Computed values

Task: estimate the HSE06 result for ZrGe (space group Cmcm) (biaxially strained by -3% in the (001) plane).
Answer: atomic volume 18.0 Å3/atom

Experiment gives FeF2 (P42/mnm) a volume of 12.17 Å³/atom (diffraction).
Q: What does PBE0 give for rutile FeF2 (space group P42/mnm)?
A: The atomic volume is 12.3 Å3/atom.

Q: What does SevenNet-0 (machine-learned potential) give for Ga4Pd2La2SiGe (space group Pmn21) ((2+2) SL) (remark: doubtful: the cells may differ in a second way, such as a distortion that only some of them made, so their differences needn't come from the stated change)?
A: The atomic volume is 20.0 Å3/atom.

Q: What does MACE-MPA-0 (machine-learned potential) give for Al2Cs2Se3S (space group Pm)?
A: The atomic volume is 37.8 Å3/atom.

Task: estimate the PBEsol result for Mn4Ce4SiGe3 (space group I4mm).
Answer: atomic volume 18.4 Å3/atom

Q: What does HSE06 give for L12 Al3Mg?
A: The atomic volume is 17.6 Å3/atom.

Experiment gives Cs2NaTiF6 (P-3m1) a volume of 17.47 Å³/atom (diffraction).
Task: estimate the PBEsol result for Cs2NaTiF6 (space group Fm-3m).
Answer: atomic volume 16.6 Å3/atom

Task: estimate the r2SCAN-L result for SnHfGe2O8 (space group C2/m).
Answer: atomic volume 10.9 Å3/atom

Task: estimate the r2SCAN+rVV10 result for FePb2C6As6 (space group P-31m).
Answer: atomic volume 20.7 Å3/atom

In the lab, Rh3Nb (Pm-3m) shows a volume of 14.34 Å³/atom (diffraction).
Task: estimate the PET-OMat (a learned potential that was trained on PBE), at its own relaxed structure and not DFT's result for Rh3Nb (space group Pm-3m).
Answer: atomic volume 14.8 Å3/atom

Task: estimate the PBEsol result for RuV5 (space group Cmmm).
Answer: atomic volume 12.9 Å3/atom

Task: estimate the r2SCAN result for In2Mg2Ca2Ba (space group R-3m).
Answer: atomic volume 33.2 Å3/atom

Task: estimate the HSE06 result for Zn2HgTe3 (space group Imm2).
Answer: atomic volume 30.9 Å3/atom

Q: What does r2SCAN give for Lu8Si4O19(O2) (space group P1)?
A: The atomic volume is 12.6 Å3/atom.

As measured, CoSmB5O10 (P21/c) has a volume of 9.06 Å³/atom (diffraction).
Task: estimate the r2SCAN+U result for CoSmB5O10 (space group P21/c).
Answer: atomic volume 9.1 Å3/atom

Task: estimate the GAM result for InPdMg5 (space group P4/mmm).
Answer: atomic volume 21.9 Å3/atom

Q: What does MACE-MPA-0 (machine-learned potential) give for Al3AgNiPtZr3 (space group P-6)?
A: The atomic volume is 17.6 Å3/atom.

Experiment gives unstrained C7H5NO5 (P-1) a volume of 9.91 Å³/atom (120 K, diffraction).
Q: What does HSE06+D3 give for C7H5NO5 (space group P-1) (biaxially strained by -0.8% in the (100) plane)?
A: The atomic volume is 9.8 Å3/atom.

Task: estimate the SevenNet-0 (machine-learned potential) result for PtPdBa8P2 (space group C2/m).
Answer: atomic volume 52.3 Å3/atom

Q: What does r2SCAN+rVV10 give for Pt5RhTe12 (space group C2/m)?
A: The atomic volume is 26.1 Å3/atom.

Task: estimate the r2SCAN result for NiHf2AsP (space group P63/mmc).
Answer: atomic volume 16.3 Å3/atom

Q: What does HSE06 give for AlIn4P3Sb2 (space group Imm2) (at 4 GPa)?
A: The atomic volume is 26.4 Å3/atom.

Task: estimate the r2SCAN result for AuIr3Y2Ge4 (space group P-4m2).
Answer: atomic volume 18.2 Å3/atom

Task: estimate the r2SCAN+D3(BJ) result for SnZrS2Se2 (space group Pm) (at 6 GPa).
Answer: atomic volume 21.7 Å3/atom

Experimentally, Nb5Si3 (I4/mcm) has a volume of 16.03 Å³/atom (diffraction).
Q: What does r2SCAN give for Mn5Si3-type Nb5Si3?
A: The atomic volume is 16.2 Å3/atom.

Q: What does r2SCAN give for Y2Pt6B (space group P-3m1)?
A: The atomic volume is 16.4 Å3/atom.

Task: estimate the r2SCAN+rVV10 result for Li2CsBrCl2 (space group Cmcm).
Answer: atomic volume 27.1 Å3/atom

Task: estimate the r2SCAN+rVV10 result for Bi4SeTe5 (space group R-3m) (+1.6% uniaxial strain parallel to [1-100]).
Answer: atomic volume 34.1 Å3/atom

Task: estimate the HSE06+D3 result for In3AlBr12 (space group C2) (biaxially strained by +2.4% in the (100) plane).
Answer: atomic volume 32.9 Å3/atom

Q: What does N12 give for Fe3Mn8Nb (space group P3m1)?
A: The atomic volume is 11.2 Å3/atom.

Q: What does r2SCAN+rVV10 give for Cu7Bi8AgO8Se2S6 (space group C2)?
A: The atomic volume is 16.4 Å3/atom.

Task: estimate the r2SCAN result for V5ReSi2 (space group P-4m2).
Answer: atomic volume 12.9 Å3/atom